Mg3Co4Si4 in I-43m by DFT (r2SCAN) -> absorption cross section per particle volume (C_abs/V) for a small sphere immersed in water, 400 to 700 nm 13 μm²/μm³, absorption cross section per particle volume (C_abs/V) for a small sphere immersed in water, 700 to 1350 nm 8.3 μm²/μm³
α-Zn₂V₂O₇, (001)-plane biaxial strain: +1% by DFT (r2SCAN) -> average volume per atom 13.3 Å³ per atom; vs experimental value: unstrained Zn2V2O7 (C2/m): volume 12.71 Å³/atom (diffraction)
Ag₂Zr(SeO₃)₂F₂ in Cmce, orthorhombic, native O interstitial (Oᵢ), chemical potential limit: equilibrium with host decomposition phases by r2SCAN with HSE06 band edges (remark: further charges may be stable) -> charge-state 0 formation energy (EF at the VB maximum) 1.60 eV, charge-state -1 formation energy (EF at the VB maximum) 4.42 eV, charge-state -2 formation energy (EF at the VB maximum) 6.16 eV
haydeeite (Cu₃Mg(OH)₆Cl₂), calculated at 300 K by r2SCAN+rVV10 -> lattice heat conductivity 4.8 W/(m K), isotopically pure lattice thermal conductivity 4.9 W/(m K), κL at 100 nm grain size 3.4 W/(m K), thermal diffusivity of the lattice 2.0 mm²/s, CV 2.43 MJ/(m³ K)
NaAlF₄(010) [Cmcm] grown on TaON(100) [P2₁/c] by r2SCAN+rVV10 with HSE06 band edges -> VBO (NaAlF₄ relative to TaON) -1.49 eV, CBO (NaAlF₄ relative to TaON) 4.72 eV
Cu₆SnWS₈ in F4̄3m, cubic, Sn-on-Cu antisite defect (SnCu) by hybrid DFT (HSE06) (remark: further charges may be stable) -> ε(0/+1) − Ev 1.56 eV, Ec − ε(0/+1) 0.05 eV
Ag₂MgSiS₄ in I4̄2m, tetragonal by hybrid DFT (HSE06) -> theoretical band gap Eg 2.67 eV
Cs4Li3MgSbTe3 in P21/m, (001) surface by r2SCAN+rVV10 -> surface semilocal EA 0.22 eV, surface semilocal IP 1.77 eV
KRbBi2S4 in C2 by TASK -> electron effective mass 0.59 m_e
Ba(NH₃)₂(BH₄)₂ in Pnc2, orthorhombic by r2SCAN+SOC -> valence-band spin splitting Δv 0.00 meV, magnitude of the conduction-band spin splitting 0.00 meV
C₁₃H₁₀FNO in P2₁, monoclinic by r2SCAN+rVV10 -> average Bader volume of C 10.3 Å3, average Bader volume of H 5.9 Å3, average Bader volume of O 17.4 Å3, average Bader volume of N 13.4 Å3, average Bader volume of F 15.0 Å3
demicheleite-(Cl) (BiSCl), at the r2SCAN+rVV10 geometry by G0W0@r2SCAN -> theoretical min. direct gap 2.91 eV; vs experimental value: band gap 1.9 eV (powder)
Ta6Bi2P in P-62m by DFT (PBEsol) -> spectral reflectance at 589 nm 63.20 %, index of refraction n for 589 nm light 3.232, extinction coefficient k at 589 nm 4.150, index of refraction n for 193 nm light 1.839, extinction coefficient k at 193 nm 2.454
ScInO₃ in R3̄, rhombohedral by G0W0@r2SCAN (with r2SCAN's spin-orbit coupling added) -> theoretical spin-orbit-corrected G0W0 minimum direct gap 5.47 eV, theoretical difference between the direct and fundamental band gaps (G0W0+SOC) 0.20 eV
Hf₂Fe₃Ir in R3̄m, rhombohedral by DFT (r2SCAN) -> optical reflectivity R at 450 nm 54 %, optical reflectivity R at 550 nm 57 %, optical reflectivity R at 633 nm 62 %, optical reflectivity R at 650 nm 62 %
TaAu₂ in Immm, orthorhombic by DFT (r2SCAN) -> magnetic moment per atom 0.00 μ_B/atom
FeNp₂N₃ in Immm, orthorhombic by DFT (r2SCAN) -> number of electrons in occupied 3d states per Fe atom 6.3, occupied Fe 3d band center relative to the Fermi level -3.37 eV, number of electrons in occupied 6d states per Np atom 1.8, occupied Np 6d band center relative to the Fermi level -3.81 eV, number of electrons in occupied 5f states per Np atom 3.9, occupied Np 5f band center relative to the Fermi level -1.08 eV
C₁₄H₉CuN₆S in P1̄, triclinic by r2SCAN+SOC -> valence-band spin splitting Δv 0.00 meV, spin-splitting coefficient αVB 0.00 eV Å, magnitude of the conduction-band spin splitting 0.00 meV, spin-splitting coefficient αCB 0.00 eV Å
Fr₂PaOCl₅ in I4mm, tetragonal by hybrid DFT (HSE06) -> theoretical band gap Eg 5.25 eV
KTbS₂(0001) [R3̄m] grown on Mg₂Sn(111) [Fm3̄m] by r2SCAN+rVV10 with HSE06 band edges (remark: 4f levels left out) -> VBO (KTbS₂ relative to Mg₂Sn) -1.99 eV, CBO (KTbS₂ relative to Mg₂Sn) 1.11 eV
La₃Pd₄ in Cmcm, orthorhombic by DFT (r2SCAN) -> La 5d partial density of states at the Fermi level per eV per La atom 0.91, La 4f partial density of states at the Fermi level per eV per La atom 0.076, Pd 4d partial density of states at the Fermi level per eV per Pd atom 0.12
Y3Bi2Se in P-3m1 by r2SCAN+rVV10 -> number of electrons in occupied 4d states per Y atom 2.0, number of electrons in occupied 6s states per Bi atom 1.6, occupied Bi 6s band center relative to the Fermi level -11.27 eV, number of electrons in occupied 6p states per Bi atom 3.9, occupied Bi 6p band center relative to the Fermi level -2.71 eV, number of electrons in occupied 4p states per Se atom 4.6
ScSb₃S₆ in P2₁/m, monoclinic by r2SCAN+rVV10 -> Vzz(Sc) 0.64 ×10²¹ V/m², (Vxx − Vyy)/Vzz at the Sc site 0.40, modulus of the scandium nuclear quadrupole coupling e²Qq/h 3.43 MHz, maximum scandium nuclear quadrupole resonance (NQR) frequency 0.722 MHz
Pb₆S₅ in C2/m, monoclinic by r2SCAN+rVV10 -> magnetic moment per atom 0.00 μ_B/atom
MgPd deposited on AlN(0001̄) by r2SCAN with HSE06 band edges (remark: this method failed its lab check) -> n-type SBH 2.73 eV, p-type SBH 2.88 eV
SrFeIrO₆ in P312, trigonal by r2SCAN+U and PBEsol+U -> longitudinal e_max 0.22 C m⁻², maximum d33 over all directions 5.9 pC/N, highest shear-mode piezoelectric charge coefficient 19.1 pC/N, hydrostatic piezoelectric strain coefficient (magnitude) 0.0 pC/N, piezoelectric voltage constant g33 maximized over crystal orientation 19.2 mV m/N, largest squared thickness coupling factor 0.1 %
Ca₂Pd₆B in Fm3̄m, cubic by DFT (PBEsol) -> mass per unit volume 8.68 g/cm³, energy above the lowest-energy combination of other phases -87 meV atom⁻¹, electronic density of states at the Fermi level N(EF) 0.21 per eV per atom
Heusler TaCo₂Al by AM05 -> near-Fermi-level density of states (DOS, window half-width ≈ 0.4 eV) 0.648 states/eV per atom, max. atomic spin moment ms 0.887 Bohr magnetons; vs experimental value: ordered moment 0.75 μB (for Co)
Sc₂NiAu in Fm3̄m, cubic by DFT (r2SCAN) -> closest Sc–Au contact distance 2.84 angstrom, closest Sc–Ni contact distance 2.84 angstrom
TiSi deposited on Si(100), with interfacial Sc by DFT (r2SCAN) -> interface energy E_int 1.21 J/m²
InS(010) [Pnnm] grown on LaScO₃(111) [Pnma] by r2SCAN+rVV10 with HSE06 band edges -> VBO (InS relative to LaScO₃) 1.33 eV, CBO (InS relative to LaScO₃) -2.62 eV
marcasite-type OsP₂ in Pnnm, orthorhombic by DFT (r2SCAN) -> pressure coefficient of the band gap dE_g/dP 6.5 meV/GPa, theoretical hydrostatic deformation potential of the gap (dE_g/dlnV) -1.43 eV, bulk modulus −V(∂P/∂V) 220 GPa